Calculated properties

compound	space group	system	functional	remark	result	observed
Al2AuAgSe4	I-4, #82	-	PBEsol	-	directional harmonic mean hole mass ⟨1/mh*⟩⁻¹ 0.220 m₀; ω_max(Γ) of the simulation cell 347.3 cm⁻¹	-
NiSi(001)/K2PtS2(011) stack	-	-	r2SCAN+rVV10	-	shortest interfacial contact distance 2.28 Å; interface dipole 2.79 eV	-
Rb4ScNp3S8	R-3m	-	r2SCAN+rVV10	-	distance to the convex hull 12 meV atom⁻¹; E_coh per atom 4.87 eV per atom; crystal density 5.12 g/cc; formation energy per atom including spin-orbit coupling -1.897 eV per atom	-
CdB2GeO6	R-3, #148	-	MACE-MPA-0 (machine-learned potential)	-	elastic stiffness c44 44.96 GPa; ν_VRH 0.286; vL (polycrystal) 6.724 km s⁻¹; S-wave velocity of the polycrystalline material 3.678 km s⁻¹; θD^el 565.8 K	-
Li2BeI4	I-4	-	AFQMC on cohesion (against r2SCAN+rVV10)	-	AFQMC correction to the cohesive energy -0.01 eV per atom	-
FeLa4Sb2Se10	Pbcm, #57	-	r²SCAN	-	ΔHf -1.5 eV per atom	-
In5Ir2La	Immm, #71	-	r²SCAN	-	nearest-neighbour bond length d(Ir–In) 2.64 Å; nearest-neighbour bond length d(La–Ir) 3.31 Å	-
RhCo7	P-6m2, #187	-	r²SCAN	-	CIE 1976 lightness 86; CIELAB a* -2; b* 0.00; C* (CIELAB color) 2	-
MgGeSb2	I-42d	-	PBEsol	-	lowest zone-center optical phonon frequency (negative if imaginary) 37.09 cm⁻¹	-
C4H15B11Br6Sn	P-1, #2	-	r2SCAN+D3(BJ)	-	ΔHf -0.3 eV per atom	-
C4H8N2O3	P21/c, #14	-	r2SCAN + SOC	-	spin-orbit-induced spin splitting in the valence band 0.00 meV; spin-splitting coefficient αVB 0.00 eV Å; conduction-electron spin splitting 0.00 meV; coefficient α of the linear-in-k spin splitting in the conduction band 0.00 eV Å	-
Fe6MnGe6	P6/mmm, #191	-	r²SCAN	-	mean force-constant self-term for Mn 36 N/m; mean force-constant self-term for Fe 169 N/m; mean force-constant self-term for Ge 130 N/m	-
SnCu4Ca2As3	P-4m2, #115	-	r²SCAN	-	bulk elastic modulus 83 GPa	-
C14H19NO5	P1, #1	-	r2SCAN+rVV10	-	cell volume per atom 9 Å3/atom	volume = 9.53 Å³/atom (296 K, diffraction)
AlPd3Ca2	R-3m, #166	-	r²SCAN	-	unscreened Drude plasma frequency ħω_p 4.45 eV; minimum Drude plasma frequency over polarization directions 3.83 eV; lowest plasmon excitation energy 9.07 eV; plasmonic figure of merit −ε′/ε″ at 633 nm 0.85; absorptance averaged over the solar spectrum in the opaque limit 35 %; visible light transmission (VLT) through a 10 nm film 38 %	-
GaAs0.125Sb0.875/InAs0.875P0.125 on GaSb(001)	-	-	HSE06 + SOC	-	CBM of InAs0.875P0.125 relative to GaAs0.125Sb0.875 -0.653 eV; VBM of GaAs0.125Sb0.875 relative to InAs0.875P0.125 0.559 eV; computed band gap of GaAs0.125Sb0.875 0.438 eV; computed band gap of InAs0.875P0.125 0.344 eV	-
ZnCdO2	P21, #4	-	r²SCAN	-	46 component of the elastic stiffness tensor in Voigt notation 0.3 GPa	-
C16H11FeNO5S2	P-1	-	r2SCAN+rVV10	-	cell volume per atom 11 Å3/atom	-
Zn3In2Se6	P3m1	-	r2SCAN+rVV10	-	distance to the convex hull 66 meV atom⁻¹; E_coh per atom 3.12 eV per atom; crystal density 5.53 g/cc	-
Au2Ni3Ba	P6/mmm, #191	-	r²SCAN	-	EFG Vzz (Ba) 12.9 ×10²¹ V/m²; (Vxx − Vyy)/Vzz at the Ba site 0.00; abs(CQ) for Ba 73.7 MHz; highest Ba NQR frequency 36.8 MHz	-
Ti3InAl2	P4/mmm	(110) surface, 8.1 Å film	LDA	-	E_vac − EF 4.3 eV	-
Zr3Lu4O12	P1, #1	300 K	r²SCAN	-	heat-carrier mean free path (median) 43 nm; median group velocity of heat-carrying phonons 3.2 km s⁻¹; τ_median of heat-conducting phonons 12 ps	-
Zn3BeS2Se2	Pm, #6	-	PBEsol	-	directional harmonic mean hole mass ⟨1/mh*⟩⁻¹ 0.368 m₀; GH 34.81 GPa; VRH-averaged elastic modulus E 90.12 GPa; ν_VRH 0.295; vL (polycrystal) 5.111 km s⁻¹	-
Cu2SiS3	Cmc21	-	HSE06+D3	-	computed minimum direct band gap 2.75 eV; crystal density 4.08 g/cc; energy relative to competing phases -32 meV atom⁻¹	density = 3.81 g/cm³ (high-temperature form); Cu2SiS3 (Cc): band gap = 2.56 eV (powder)
HfTi3Pd12	P4/mmm	-	r²SCAN	-	density of states at the Fermi level 0.30 per eV per atom	-
Ca2Pd2Sn3	C2/m	-	r²SCAN	-	11 component of the elastic stiffness tensor in Voigt notation 105 GPa; 12 component of the elastic stiffness tensor in Voigt notation 44.2 GPa; 13 component of the elastic stiffness tensor in Voigt notation 45.5 GPa; 22 component of the elastic stiffness tensor in Voigt notation 117 GPa; 23 component of the elastic stiffness tensor in Voigt notation 67.0 GPa; 33 component of the elastic stiffness tensor in Voigt notation 99.0 GPa	-
La2TeO6	P212121, #19	positive charge carriers (holes)	HSE06 + SOC	The holes are so heavy that they may hop rather than move in bands, which the calculation assumes	S at carrier concentration 1e+18 cm⁻³ and T = 300 K 761 uV/K; S at carrier concentration 1e+19 cm⁻³ and T = 300 K 563 uV/K; S at carrier concentration 1e+20 cm⁻³ and T = 300 K 364 uV/K; S at carrier concentration 1e+21 cm⁻³ and T = 300 K 162 uV/K	-
MnRu3	Pmmn	-	r²SCAN	-	electron occupation of the 3d subshell per manganese atom 5.6; mean energy of the filled manganese 3d states measured from the Fermi level -2.75 eV; electron occupation of the 4d subshell per ruthenium atom 7.2; mean energy of the filled ruthenium 4d states measured from the Fermi level -3.03 eV	-
PdFe5Sb4	Cm, #8	-	r²SCAN	-	crystal density 8.10 g/cc; energy relative to competing phases 254 meV atom⁻¹; E_coh per atom 3.61 eV per atom; electronic density of states at the Fermi level N(EF) 0.45 per eV per atom	-
C12H44N4O16P4	P-1, #2	-	r2SCAN+rVV10	-	electron effective mass at 24° from [11−1] 0.89 m₀; electron eff. mass (14° off the (100) normal) 1.0 m₀; effective electron mass at 10° to the c direction 1.2 m₀	-
Zn4AuAg	C2/m, #12	-	r²SCAN	-	density of states at the Fermi level 0.21 per eV per atom	-
Pd5MnSi	P4/mmm, #123	+2.4% isotropic strain within the (001) plane	TPSS	-	near-Fermi-level density of states (DOS, window half-width ≈ 0.2 eV) 0.331 states/eV per atom; spin polarisation in the vicinity of the Fermi level 13.96 %; highest spin magnetic moment among all atomic sites 3.973 μ_B; strain energy Es 11.40 meV atom⁻¹; ⟨σ∥⟩ (tension positive) 4.732 GPa	-